Computed values

According to DFT (PBEsol), the point defect Li$_{Ge}$ in Co1 Fe2 Ge1 (F$\bar{4}$3m) (1 in every 8 substituted) has a largest spin moment on one atom of 2.666 μB.

According to r2SCAN meta-GGA, the point defect N$_{O}$ (site 11 of 14) in lanthanum disilicate (P1) (1 in every 28 substituted) (remark: doubtful: two programs disagree under PBEsol) has a largest spin moment on one atom of 0.590 μB.

According to r2SCAN+D3(BJ), chromium silicon telluride (R$\bar{3}$) (+2.4% [1$\bar{1}$00] uniaxial strain) has a largest spin moment on one atom of 3.332 μB, an energy relative to the unstrained cell of 4.376 meV/atom and a uniaxial stress, positive in tension of 2.084 GPa. Experimentally, unstrained CrSiTe3 (rhombohedral van der Waals layered, R-3) has an ordered moment of 2.8 μB (single crystal, for Cr, 2 K, isothermal magnetization).

According to r2SCAN meta-GGA, GdInO3 (R-3c) has a largest spin moment on one atom of 6.909 μB.